Calculated properties

When InGa2P3 [I-4m2] (at 8 GPa) is calculated with GAM, the lowest zone-center optical phonon frequency (negative if imaginary) is 72.24 cm^-1.

We ran HISS on Sr2TiZrO6 [C2/m] and found that its lowest zone-center optical phonon frequency (negative if imaginary) is 55.26 cm^-1.

We ran PBEsol on CoPd7 [I4/mmm] and found that its lowest zone-center optical phonon frequency (negative if imaginary) is 108.2 cm^-1.

We ran HISS on Nb2RuAg [P4/mmm] and found that its lowest zone-center optical phonon frequency (negative if imaginary) is 125.8 cm^-1.

When RbBaSb [P4/nmm] is calculated with PET-OMat-S+D3(BJ) (machine-learned potential), the lowest zone-center optical phonon frequency (negative if imaginary) is 44.69 cm^-1, the lattice thermal conductivity (κ_xx + κ_yy + κ_zz)/3 at 300 K is 1.421 W/mK, the basal-plane (⊥ c) lattice thermal conductivity at T = 300 K is 1.549 W/mK, the lattice thermal conductivity parallel to c (300 K) is 1.164 W/mK and the Tr(κ_L)/3 at 300 K with zero isotopic mass variance is 1.424 W/mK.

We ran PBEsol on NaLi2MoF6 [R-3] (+3% uniaxial strain along [0001], other dimensions held) and found that its lowest zone-center optical phonon frequency (negative if imaginary) is 101.7 cm^-1.

When OII-HfO2 is calculated with r2SCAN, the lowest zone-center optical phonon frequency (negative if imaginary) is 83.11 cm^-1, the average high-frequency dielectric constant is 5.317 and the directionally averaged long-wavelength refractive index is 2.306. Experiment gives HfO2 (phase not stated) an electronic permittivity of 4 (refractive index squared) and a refractive index of 1.95 (infrared).

When NiAu3 [P4/mmm] is calculated with r2SCAN, the lowest zone-center optical phonon frequency (negative if imaginary) is 68.86 cm^-1.

When ZrAgIn [P63/mmc] is calculated with SevenNet-l3i5 (machine-learned potential), the lowest zone-center optical phonon frequency (negative if imaginary) is 55.33 cm^-1.

We ran r²SCAN+D4 on Mg2CdZnSe4 [P-4m2] and found that its lowest zone-center optical phonon frequency (negative if imaginary) is 42.95 cm^-1, its average high-frequency dielectric constant is 5.207, its directionally averaged long-wavelength refractive index is 2.282 and its n_e − n_o is -0.019.

We ran PBEsol on α-CuInSe2 (at 2 GPa) and found that its lowest zone-center optical phonon frequency (negative if imaginary) is 52.04 cm^-1, its lattice thermal conductivity (κ_xx + κ_yy + κ_zz)/3 at 300 K is 7.472 W/mK, its basal-plane (⊥ c) lattice thermal conductivity at T = 300 K is 7.485 W/mK, its lattice thermal conductivity parallel to c (300 K) is 7.447 W/mK and its Tr(κ_L)/3 at 300 K with zero isotopic mass variance is 7.557 W/mK. Experimentally, CuInSe2 (I-42d) at ambient pressure has a thermal conductivity of 3.7 W/(m K) (298 K) and a thermal conductivity of 4.6 W/(m K) (300 K). Experimentally, CuInSe2 (chalcopyrite, I-42d) at ambient pressure has a thermal conductivity of 3.7 W/(m K) (300 K).

We ran MACE-MPA-0 (machine-learned potential) on MoNi [Pmma] and found that its lowest zone-center optical phonon frequency (negative if imaginary) is 51.20 cm^-1.

When HfTa2Pt2S10 [C2/m] (-1.5% biaxial strain in the (100) plane) is calculated with rVV10, the lowest zone-center optical phonon frequency (negative if imaginary) is 47.54 cm^-1.

We ran r2SCAN on La2Rh4NiPdB2 [I4/mmm] (+3% uniaxial strain along [001]) and found that its lowest zone-center optical phonon frequency (negative if imaginary) is 24.13 cm^-1.

When Mg3AlGaSe6 [R3m] (+1.5% uniaxial strain along [1-100]) is calculated with rVV10, the lowest zone-center optical phonon frequency (negative if imaginary) is 21.14 cm^-1.

We ran vdW-DF-cx on NOClF4 [I4cm] (at 3 GPa) and found that its lowest zone-center optical phonon frequency (negative if imaginary) is 65.75 cm^-1.

When LaLuAg2Cu2Zn6 [Imm2] (-0.8% biaxial strain in the (010) plane) is calculated with r2SCAN, the lowest zone-center optical phonon frequency (negative if imaginary) is 53.91 cm^-1.

When Nb3Mo4 [R3m] is calculated with PBEsol, the lowest zone-center optical phonon frequency (negative if imaginary) is 166.4 cm^-1, the ab-plane electron-phonon resistivity at 300 K is 5.514 μΩ-cm, the phonon contribution to the c-axis resistivity at 300 K is 6.085 μΩ-cm, the e-ph coupling constant is 0.266 and the electronic MFP λ_e (T = 300 K) is 15.25 nm.

We ran AM05 on LiScSe2 [R-3m] and found that its lowest zone-center optical phonon frequency (negative if imaginary) is 129.5 cm^-1.

When BaRhSiO6 [P312] is calculated with PBEsol (remark: doubtful), the lowest zone-center optical phonon frequency (negative if imaginary) is 89.23 cm^-1.

We ran HSE06 on HfTi2Cr [Immm] and found that its lowest zone-center optical phonon frequency (negative if imaginary) is 88.98 cm^-1.

When Cd5SSe3Te [R3m] (at 4 GPa) is calculated with Stillinger-Weber (force field), the lowest zone-center optical phonon frequency (negative if imaginary) is 38.91 cm^-1.

We ran SG4 on Nb2VRh [P4/mmm] (+1.5% biaxial strain in the (001) plane) and found that its lowest zone-center optical phonon frequency (negative if imaginary) is 124.3 cm^-1.

We ran HSE06 on MoIr [Cmmm] and found that its lowest zone-center optical phonon frequency (negative if imaginary) is -143.8 cm^-1.

We ran PBEsol on chalcostibite CuSbS2 [Pnma] and found that its lowest zone-center optical phonon frequency (negative if imaginary) is 30.82 cm^-1, its lattice thermal conductivity (κ_xx + κ_yy + κ_zz)/3 at 300 K is 3.314 W/mK and its Tr(κ_L)/3 at 300 K with zero isotopic mass variance is 3.327 W/mK. Measurements on CuSbS2 (Pnma) find a thermal conductivity of 1.5 W/(m K) (300 K).

When ludlamite (H8Fe3P2O12) is calculated with CHGNet 0.3.0 (machine-learned potential), the lowest zone-center optical phonon frequency (negative if imaginary) is 57.46 cm^-1.

We ran MACE-MPA-0 (machine-learned potential) on La3Cu2Ge4 [C2/m] and found that its lowest zone-center optical phonon frequency (negative if imaginary) is 63.42 cm^-1.

When MgAcSiBr [R-3m] (on the lattice of MgAcGeBr) is calculated with rVV10, the lowest zone-center optical phonon frequency (negative if imaginary) is 35.98 cm^-1.

When ZnAl2SeTe3 [P1] (-1.5% uniaxial strain along [001]) is calculated with r2SCAN, the lowest zone-center optical phonon frequency (negative if imaginary) is 66.05 cm^-1, the average high-frequency dielectric constant is 6.922 and the directionally averaged long-wavelength refractive index is 2.631.

We ran PBEsol on ScAlN2 [P2/m] and found that its lowest zone-center optical phonon frequency (negative if imaginary) is 169.9 cm^-1, its lattice thermal conductivity (κ_xx + κ_yy + κ_zz)/3 at 300 K is 13.43 W/mK and its Tr(κ_L)/3 at 300 K with zero isotopic mass variance is 13.44 W/mK.

We ran PET-OMAD-S (machine-learned potential) on Au2C3S3 [P-1] and found that its lowest zone-center optical phonon frequency (negative if imaginary) is 29.22 cm^-1.

We ran PBEsol on CaY2Au3 [P4/mmm] and found that its lowest zone-center optical phonon frequency (negative if imaginary) is 44.44 cm^-1, its ab-plane electron-phonon resistivity at 300 K is 18.40 μΩ-cm, its phonon contribution to the c-axis resistivity at 300 K is 26.62 μΩ-cm, its e-ph coupling constant is 0.425 and its electronic MFP λ_e (T = 300 K) is 6.358 nm.